Simulation summary

monoclinic PdSe₂; r2SCAN+rVV10; formation energy per atom -0.3 eV atom⁻¹
TiWC (R3m, #160); PW91; formation energy per atom -0.4 eV atom⁻¹
Li₃WO₃N (P6₃mc, #186); r2SCAN meta-GGA; formation energy per atom -2.0 eV atom⁻¹
RaBeSe2 (C2/m); r2SCAN+rVV10; formation energy per atom -1.5 eV atom⁻¹
SrIrSn2 (Cmcm); r2SCAN meta-GGA; formation energy per atom -0.6 eV atom⁻¹
PtAl2 (I4/mcm); DFT (PBE); formation energy per atom -0.7 eV atom⁻¹; vs expt.: PtAl2 (Fm-3m): formation enthalpy -252 kJ/mol, or -0.8706 eV/atom (quoted from the de Boer and Pretorius compilations)
La₅Sc₃O₁₂ (P1̄, #2); r2SCAN meta-GGA; formation energy per atom -3.7 eV atom⁻¹
NbSCl (P2₁/m, #11); r2SCAN meta-GGA; formation energy per atom -1.4 eV atom⁻¹
CrTiO₄ (Pmmm, #47); r2SCAN+U; formation energy per atom -2.6 eV atom⁻¹
SrPt(CN)₄ (I4₁/a, #88); r2SCAN meta-GGA; formation energy per atom -0.2 eV atom⁻¹
BiPa₂SbO₈ (I4̄m2, #119); r2SCAN meta-GGA; formation energy per atom -2.8 eV atom⁻¹
Mg₂Ge (Pnma, #62); r2SCAN meta-GGA; formation energy per atom -0.3 eV atom⁻¹; vs expt.: Mg2Ge (Fm-3m): formation enthalpy -27.53 kcal/mol (298 K)